DFT results

formula & space group & system & functional & remark & result & lab value \\
\hline
tetragonal Zr2Rh2In & P4/mbm & - & DFT-r2SCAN & - & imaginary part of the interband dielectric function at 0.5 eV 81; imaginary part of the interband dielectric function at 0.75 eV 58; imaginary part of the interband dielectric function at 1 eV 48; imaginary part of the interband dielectric function at 1.25 eV 34; imaginary part of the interband dielectric function at 1.5 eV 19; imaginary part of the interband dielectric function at 2 eV 21 & - \\
interface of AlAs with Zn0.75Mg0.25S0.1875Se0.8125 (substrate: Ge(110)) & - & - & HSE06 + SOC & this method failed a lab check: barrier for electrons & ΔE_c (Zn0.75Mg0.25S0.1875Se0.8125 relative to AlAs) -0.152 eV & - \\
MnPo & P4/nmm & - & r2SCANh & - & r²SCANh bandgap E_g 1.82 eV; minimum direct gap minus fundamental gap from r2SCANh 0.26 eV & - \\
trigonal Ni2Zn & P-3m1 & - & DFT-r2SCAN & - & imaginary part of the interband dielectric function at 0.5 eV 79; imaginary part of the interband dielectric function at 0.75 eV 69; imaginary part of the interband dielectric function at 1 eV 46; imaginary part of the interband dielectric function at 1.25 eV 39; imaginary part of the interband dielectric function at 1.5 eV 28; imaginary part of the interband dielectric function at 2 eV 19 & - \\
monoclinic BaAgCrTe3 & P21/m & - & r2SCAN+rVV10 shifted to the HSE06 gap & - & refractive index at 589 nm for light polarized along b 3.11; refractive index at 589 nm at 14° to the c axis 3.23; index of refraction at 31° to the a-axis for a wavelength of 589 nm 3.70 & - \\
monoclinic Pb2InNpBr8 & P2/m & - & r2SCAN+U & - & mean Bader charge on lead atoms 1.24 e; mean Bader charge on indium atoms 0.76 e; mean Bader charge on neptunium atoms 2.00 e; mean Bader charge on bromine atoms -0.66 e & - \\
CsAlO2 & Fd-3m & at 300 K & DFT-r2SCAN & - & median heat-carrier speed 4.5 km s⁻¹; median relaxation time τ of the heat carriers 0.69 ps & - \\
HfTi2Ir & Immm & - & DFT-r2SCAN & - & main component V_zz of the EFG tensor at Ti 2.65 ×10²¹ V/m²; Ti-site field-gradient asymmetry parameter 0.74 & - \\
orthorhombic Ca2Pt4Zn5 & Fmmm & - & DFT-r2SCAN & - & ε′(633 nm) -8.8; ε_2 at 633 nm 14 & - \\
orthorhombic Li3NpO4 & Fmmm & - & PBEsol+U & - & maximum atom-resolved spin moment 2.345 Bohr magnetons & - \\
β1-Cu3Al & Fm-3m & - & r2SCAN + SOC & The undoped crystal's own electrons and holes change the coefficient by 10 μV/K or more up to 10²¹ per cm³ at 300 K, up to 10²¹ at 600 K and up to 10²¹ at 900 K, and the second set's often at heavier doping and lower temperature too. Those values hang on the overlap, and on giving electrons and holes the same relaxation time. r2SCAN can close a real gap & intrinsic thermopower at 300 K with a scattering rate proportional to the density of states -2 μV/K; intrinsic thermopower at 600 K with a scattering rate proportional to the density of states -5 μV/K; intrinsic thermopower at 900 K with a scattering rate proportional to the density of states -7 μV/K & - \\
tetragonal CuMg7O8 & P4/mmm & - & DFT-r2SCAN & has imaginary modes; may be too low, without LO-TO splitting & phonon cutoff frequency 655 cm^-1 & - \\
melt-quenched amorphous Hf2Si2N2O5 & - & substitutional Se impurity at the Si site, site-averaged & DFT-HSE06 & this method missed its lab check in oxides; a learned potential made the glass; only 1 of 6 sites gave a value & vertical (Franck–Condon) +2 → +1 transition level above the VBM 3.37 eV; E_c − E_vert(+2→+1) 0.81 eV; vertical (Franck–Condon) +1 → 0 transition level above the VBM 2.21 eV; E_c − E_vert(+1→0) 1.96 eV & - \\
triclinic C27H26O5S & P1 & - & r2SCAN+rVV10 & - & main component V_zz of the EFG tensor at S -26.3 ×10²¹ V/m²; S-site field-gradient asymmetry parameter 0.59; size of the S NMR quadrupolar coupling C_Q 44.1 MHz; S NQR frequency ν_NQR (highest line) 23.3 MHz & - \\
YGa2AlN4 & Pm & - & DFT-PBEsol & without LO-TO splitting & ω_max(Γ) 773 cm^-1 & - \\
monoclinic ordered ZnS0.5Se0.5 & Cm & -0.5% axial strain in the [100] direction & MACE-MPA-0 (machine-learned potential) & - & mean atomic volume 22.0 A^3/atom & - \\
chalcopyrite zinc germanium phosphide & - & - & optB86b-vdW, under hydrostatic pressure & - & K_0 78 GPa & bulk modulus = 79 GPa (energy-dispersive x-ray diffraction in a diamond anvil cell) \\
NdNi2Ge2 & I4/mmm & - & DFT-r2SCAN & - & spectral reflectance R(λ) at 450 nm 40 %; spectral reflectance R(λ) at 550 nm 37 %; spectral reflectance R(λ) at 633 nm 37 %; spectral reflectance R(λ) at 650 nm 39 % & - \\
NiPdB & Fdd2 & - & DFT-r2SCAN & - & stiffness coefficient c44 28.9 GPa; stiffness coefficient c55 100 GPa; stiffness coefficient c66 63.2 GPa & - \\
AgAlS2 (101)/ZnGeP2 (101), lattice match 3 & - & - & r2SCAN+rVV10 & this method missed its lab check & ΔE_v (AgAlS2 relative to ZnGeP2) -0.41 eV; ΔE_c (AgAlS2 relative to ZnGeP2) 0.71 eV & - \\
orthorhombic La2Cu2Zn & Cmmm & - & DFT-r2SCAN & - & mean Bader charge on lanthanum atoms 1.27 e; mean Bader charge on copper atoms -0.79 e; mean Bader charge on zinc atoms -0.96 e & - \\
triclinic C9H14AgN3O5 & P-1 & - & r2SCAN+rVV10 & - & stiffness coefficient c24 -3.7 GPa; stiffness coefficient c25 -1.9 GPa; stiffness coefficient c26 1.4 GPa; stiffness coefficient c34 1.0 GPa; stiffness coefficient c35 -3.5 GPa; stiffness coefficient c36 0.4 GPa & - \\
monoclinic Ag2HgGeTe2Se2 & C2 & - & r2SCAN+rVV10 & - & m* of holes at 21° from the normal to (001) 0.33 m₀; effective hole mass parallel to b 0.67 m₀; effective hole mass along a direction 21° from the a axis 1.6 m₀ & - \\
Y2MoO6 & I41/acd & - & DFT-r2SCAN & - & mean phonon frequency ⟨ω⟩ for Y atoms 186 cm^-1; mean phonon frequency ⟨ω⟩ for Mo atoms 273 cm^-1; mean phonon frequency ⟨ω⟩ for O atoms 436 cm^-1 & - \\
orthorhombic barium & Cmcm & - & DFT-r2SCAN & - & smallest barium–barium separation d_min 4.42 Å & - \\
trigonal Cu4FeGa3Rh2O11 & P3m1 & - & r2SCAN+U & - & ρ_calc 6.32 g cm⁻³; energy relative to competing phases 48 meV atom⁻¹ & - \\
Mg4Cu2Ga3 & C2/m & - & DFT-r2SCAN & metallic, and in good metals electrons carry most of the heat & B/G 2.13; longitudinal speed of sound 4.74 km s⁻¹; v_t 2.55 km s⁻¹; mean sound velocity v_m 2.84 km s⁻¹; Debye temperature (Θ_D) 327 K; minimum lattice thermal conductivity 0.81 W m-1 K-1 & - \\
tetragonal MgBeSn2As4 & I-4 & T = 600 K & r2SCAN+rVV10 & - & a-axis lattice thermal conductivity of a single 100 nm grain 3.7 W m-1 K-1; intragrain lattice thermal conductivity along b for a grain size of 100 nm 3.7 W m-1 K-1; grain-interior phonon thermal conductivity parallel to c at 100 nm grain size 3.2 W m-1 K-1 & - \\
monoclinic Se2S & C2 & T = 300 K & r2SCAN+rVV10 & - & median mean free path of heat-carrying phonons 11 nm; median heat-carrier speed 1.9 km s⁻¹; median relaxation time τ of the heat carriers 5.2 ps & - \\
trigonal ZrMo3O8 & P3m1 & - & DFT-r2SCAN & - & K_0 198 GPa & - \\
rhombohedral CdMg2S2Se & R3m & 2 GPa & DFT-PBEsol & - & lowest optical phonon frequency at Γ (imaginary shown as negative) 38.99 cm^-1 & - \\
rhombohedral MnTi(PO4)2 & R3 & - & DFT-HSE06 & - & computed energy band gap 2.25 eV & - \\